SnWO4 (P2/c) / HSE06 / calculated direct band gap 3.16 eV [experiment: SnWO4 (β, P213): optical gap 2.91 eV (powder, microcubes)]
Zr2VFe3 (P63/mmc) / r2SCAN / mass density 7.22 g cm⁻³ / decomposition energy (negative if stable) 15 meV atom⁻¹ / crystal binding energy relative to isolated atoms 5.15 eV atom⁻¹ / electronic density of states at the Fermi level N(E_F) 0.70 per eV per atom
Ta4C3 (R3m) / r2SCAN / bulk resistivity at room temperature 61.7 μΩ-cm [experiment: TaC0.75 (alloy, γ, Fm-3m): resistivity 110.8 μΩ cm]
BiMnMoTe4 (R3m) / r²SCAN+rVV10 / magnetic moment per atom 0.00 μB per atom
monoclinic Na2CN2 (sodium cyanamide) (C2/m) / PBE / magnetic moment per atom 0.00 μB per atom
hexagonal MgMn2Te3 (P6_3/mcm) / r²SCAN+rVV10 / formation energy per atom -0.69 eV atom⁻¹
rock-salt silver(I) bromide, external pressure of 2 GPa / GFN1-xTB (tight binding) / V/N 24.3 Å³ per atom [experiment: AgBr (Fm-3m) at ambient pressure: volume 24.04 Å³/atom (diffraction)]
monoclinic Ti3Te4 (C2/m) / PBE / mass density 6.40 g cm⁻³ / decomposition energy (negative if stable) 32 meV atom⁻¹ / crystal binding energy relative to isolated atoms 4.37 eV atom⁻¹ / electronic density of states at the Fermi level N(E_F) 0.86 per eV per atom
InAl3O6 (R3), N substituting for O (4-fold site), 16.7% N / HSE06 (remark: doubtful) / calculated largest energy gap near the Fermi level 2.175 eV
monoclinic Cs2HgGeO4 (C2) / r²SCANh / calculated direct band gap 3.65 eV / mass density 6.34 g cm⁻³
anatase hafnia, -2% isotropic strain within the (001) plane / GW (G0W0 from PBE) / calculated E_g^dir 6.822 eV [experiment: unstrained HfO2 (phase not stated): smallest direct gap 5.9 eV]
LiCd2InTe4 (I-42m) / DD-r²SCANH with spin-orbit coupling / difference between the lowest direct and fundamental band gaps (E_dir − E_g) in DD-r2SCANH 0.00 eV
AcAgH3 (Pm-3m) / r2SCAN / largest local moment 0.15 μ_B / saturation magnetization 0.12 T / Fermi-level spin polarization magnitude 18 %
orthorhombic CsBi3O4I2 (Amm2) / HSE06 / calculated band-gap energy 2.54 eV
(010)-oriented monoclinic bismuth(III) oxide surface, 8.1 Å thin film / PBE+D4 / surface electron affinity 2.62 eV
Sn in Al24Ga24N48 at −2% strain / HSE (32% exact exchange) / energy of formation from the unstrained binaries 56 meV per cation